Co1 Fe1 Nb4 (I422, No. 97) by r2SCAN => total magnetic moment per atom 0.00 μB/atom
Nd3 Pt7 Sb4 (C2/m, No. 12) by r2SCAN => volume per atom 20.9 Å^3/atom [measured: volume = 20.31 Å³/atom (diffraction)]
Cu3 Sb4 Y3 (I-43d, No. 220), yttrium-site zirconium (Zr(Y)) by DD-RSH-CAM => ε(+1/0) − E_v 0.42 eV, donor ionization energy (+1/0) 0.00 eV
Lu2 O7 Si2 (C2/m, No. 12), free carriers (electrons) by HSE06 + SOC => maximum PF/τ at 300 K 2.9 ×10¹⁰ W/(m K² s), maximum PF/τ at 600 K 7.9 ×10¹⁰ W/(m K² s), maximum PF/τ at 900 K 14 ×10¹⁰ W/(m K² s)
Ge1 Sn1 Te2 (Pnma, No. 62) by r2SCAN+rVV10 => vacuum level shift ΔE_vac across the layer 0.17 eV, overall nucleus-to-nucleus thickness of the 2D sheet 2.05 Å, repeat distance per layer in the bulk 5.00 Å, shortest interatomic distance between layers 3.57 Å
H5 Mn1 Rb2 (P4/mmm, No. 123) by r2SCAN (remark: without LO-TO splitting) => ω_max(Γ) 1539 cm-1
Ga3 Mn1 Ti4 (P4/mmm, No. 123), (201) surface by r2SCAN => surface formation energy 1.60 J m⁻²
K2MoBr5Cl (C2) by r2SCAN+U+rVV10 => effective mass of electrons 1.30 m_e
Ca5 Mg1 Zn4 (P4/mmm, No. 123) by r2SCAN (remark: metallic, and in good metals electrons carry most of the heat) => bulk/shear modulus ratio 1.48, longitudinal acoustic velocity 4.52 km s⁻¹, transverse elastic wave velocity v_t 2.69 km s⁻¹, average elastic wave velocity v_m 2.98 km s⁻¹, Θ_D 301 K, glass limit of κ_lat 0.63 W/(m·K)
P2 Sc1 Zr1 (R-3m, No. 166) by r2SCAN => elastic shear modulus 77.8 GPa, elastic modulus 192 GPa, Poisson's ratio ν 0.24, ρ_calc 4.43 g/cm3, modulus of hydrostatic compression 121 GPa, universal anisotropy 0.68
BaPd8P2 (C2/m), (001) surface, 15.0 Å film by r2SCAN => surface formation energy 1.22 J m⁻²
C32H20N4 (P-1, No. 2) by r2SCAN+rVV10 => bulk modulus K 13 GPa
Cd3 Se4 Sn1 (P2/c, No. 13) by PBEsol => ΔH_f -0.48 eV per atom
Ba2IrO4 (I4/mmm), Cs substituting for Ba, 25% Cs by MS1 => DOS near E_F (about ±0.4 eV) 0.563 states/eV per atom
Cd1 Ga1 P1 S1 (R3m, No. 160) by r2SCAN => bulk modulus K 72 GPa
α-Fe6Ga5 by r2SCAN+DMFT at 600 K with a fixed double counting, paramagnetic, with an assumed rate for phonons => paramagnetic-state electrical resistivity at 600 K from dynamical mean-field theory 172 μΩ-cm, S(600 K) from paramagnetic DMFT -5 μV K⁻¹
Ru1 Si2 Y2 (P4/mbm, No. 127) by r2SCAN => real part of the dielectric function at 633 nm 8.4, ε_2 at 633 nm 14
MnZnF4 (P-1) by r2SCAN (remark: not the ground state) => lattice constant a 7.110 Å, cell length b 7.116 Å, c 7.473 Å, ρ_calc 4.509 g/cm3, ⟨d_NN⟩ 2.023 Å, min. NN distance for Zn 1.986 Å
Ce2 In1 Ni2 (P4/mbm, No. 127) by r2SCAN (remark: One compound that might be among its lowest competing phases, Ce11Ni4In9 (from the Materials Project, space group Cmmm, with 24 atoms in its primitive cell), went uncalculated, so the energy above the hull may be too low) => energy above the convex hull 0.0 meV/atom
Ge3 Mo1 Si3 W2 (Fmm2, No. 42) by r2SCAN => lattice constant a 4.616 Å, cell length b 4.618 Å, c 24.02 Å
C15H12ClNO2 (C2, No. 5) by r2SCAN+rVV10 => pressure coefficient of the band gap dE_g/dP -135 meV/GPa, calculated volume deformation potential of the band gap a_V 1.49 eV, calculated logarithmic volume derivative of the minimum direct bandgap 1.19 eV, modulus of hydrostatic compression 11.0 GPa
SrCaPd2Ga4Si2 (C2) by MS-PBEl => ΔH_f -0.55 eV per atom
Cd1 Cl6 Sn2 (C2/m, No. 12) by r2SCAN+rVV10 => ionization potential (IP) of the isolated layer 7.07 eV, monolayer electron affinity χ 3.61 eV, overall nucleus-to-nucleus thickness of the 2D sheet 3.15 Å, repeat distance per layer in the bulk 5.09 Å, shortest interatomic distance between layers 3.39 Å
Ag1 Hg1 Li1 Si1 Te4 (I-4, No. 82) by PBEsol (remark: without LO-TO splitting) => ω_max(Γ) 359 cm-1
Mg3 Si4 Sr2 (C2/m, No. 12) by r2SCAN (remark: metallic, and in good metals electrons carry most of the heat) => bulk/shear modulus ratio 1.40, longitudinal acoustic velocity 6.10 km s⁻¹, transverse elastic wave velocity v_t 3.69 km s⁻¹, average elastic wave velocity v_m 4.08 km s⁻¹, Θ_D 428 K, glass limit of κ_lat 0.93 W/(m·K)
Ca2Sb2S5 (P21/c), (100) surface, ending in S over Ca by r2SCAN+rVV10 => position of filled surface states above the valence band edge 0.12 eV, scalar surface stress ½ Tr f (positive if tensile) 0.5 N/m
CaNiGeN (P4/nmm) by r2SCAN => bulk modulus K 116 GPa
Bi1 Mg2 O4 (Fd-3m, No. 227) by HSE06, harmonic => E_ZPE from HSE06 phonons 61.5 meV/atom, HSE06 frequency of the lowest cell-doubling zone-boundary mode (imaginary modes shown as negative) 67 cm-1, phonon ω_max (HSE06) 636 cm-1
LaCu2 (P6/mmm) by r2SCAN => elastic compliance sum S11 + S12 at 0 K 8.01 1/TPa, compliance coefficient S13 (0 K) -4.89 1/TPa, compliance coefficient S33 (0 K) 18.0 1/TPa
YOF (Pnma), electrons by HSE06 + SOC => thermoelectric power at 900 K and a carrier density of 1e+18 cm⁻³ -857 μV K⁻¹, thermoelectric power at 900 K and a carrier density of 1e+19 cm⁻³ -659 μV K⁻¹, thermoelectric power at 900 K and a carrier density of 1e+20 cm⁻³ -460 μV K⁻¹, thermoelectric power at 900 K and a carrier density of 1e+21 cm⁻³ -262 μV K⁻¹
Ba3 Bi1 O6 Sr1 (R-3, No. 148), (11-20) surface, Ba2O-terminated, with O beneath, from the bulk band edges by HSE06 => E_vac − E_VBM 2.68 eV
Ge1 O6 Pd1 Ru1 (P42nm, No. 102) by HSE06 => calculated direct band gap 1.83 eV